Simulation summary

AlNiMg (Pnma) / r2SCAN meta-GGA / abs(C_Q) for Ni: 5.79 MHz / Ni NQR frequency ν_NQR (highest line): 3.32 MHz / zz component of the Al electric-field-gradient tensor in its principal axis system: -1.23 ×10²¹ V/m² / aluminum electric field gradient (EFG) asymmetry parameter: 0.57 / abs(C_Q) for Al: 4.36 MHz / Al NQR frequency ν_NQR (highest line): 1.24 MHz
Bi2Sr2O2Se3 (C2/m), O_Se, Wyckoff position 4i (0.37, 0, 0.29), at the chemical potential limit that most favours the defect / r2SCAN with HSE06 band edges (remark: further charges may be stable) / E_f(q = +2, E_F = E_VBM): 0.54 eV / E_f(q = -1, E_F = E_VBM): 2.06 eV / E_f(q = -2, E_F = E_VBM): 3.16 eV
Si/Si1−xGex (x = 0.875) heterojunction, strained to Si (001) / HSE06 + spin-orbit coupling / conduction band offset E_c(Si0.125Ge0.875) − E_c(Si): 0.329 eV / valence band offset E_v(Si) − E_v(Si0.125Ge0.875): -0.918 eV / calculated bandgap of Si: 1.12 eV / calculated bandgap of Si0.125Ge0.875: 0.534 eV
NaCuIrBr6 (P-31c) / r2SCAN meta-GGA / average on-site plus induced spin moment μ_s per Cu: 1 Bohr magnetons
Pu2C3-type thorium sesquicarbide / r2SCAN meta-GGA / calculated VBM–CBM gap: 0.00 eV; vs experiment: band gap = 0 eV (a metal, no gap)
sapphire (aluminum oxide), Ni_i / HSE06 hybrid DFT / (3+/2+) charge transition level above the VBM: 0.41 eV / (3+/2+) charge transition level below the CBM: 7.68 eV / (2+/+) charge transition level above the VBM: 4.50 eV / (2+/+) charge transition level below the CBM: 3.60 eV / (+/0) charge transition level above the VBM: 6.19 eV / (+/0) charge transition level below the CBM: 1.90 eV
Pm-3m LuMg(110) on Ia-3 Gd2O3(110) / r2SCAN+rVV10 with HSE06 band edges (remark: this method failed a lab check: a barrier's change between two metals on one substrate; 4f levels left out) / electron injection barrier: 0.831 eV / hole injection barrier: 4.56 eV
Sn2CuZnO6 (R3) / DFT (PBEsol) / electronic density of states near the Fermi level (within about 0.2 eV): 0.435 states/eV per atom / spin polarization ratio near the Fermi energy: -99.75 % / maximum local spin moment: 0.607 Bohr magnetons
CdSiO3 (cadmium metasilicate) (P21/c) / HSE06 hybrid DFT / calculated minimum direct band gap: 4.53 eV; vs experiment: band gap = 5.1 eV (powder, 10 K, synchrotron UV-VUV luminescence excitation edge)
HfPdTe2 (P21/c) / r2SCAN+rVV10 / calculated VBM–CBM gap: 0.14 eV
Sc2Ba2O5 (C2/m) / DFT (PBEsol) / lowest optical phonon frequency at Γ (imaginary shown as negative): 84.18 1/cm / average electronic part of the relative permittivity: 4.228 / polarization-averaged long-wavelength refractive index: 2.056
Rh5Sc4Y (P4/mmm) / r2SCAN meta-GGA / zz component of the Y electric-field-gradient tensor in its principal axis system: -3.44 ×10²¹ V/m² / yttrium electric field gradient (EFG) asymmetry parameter: 0.00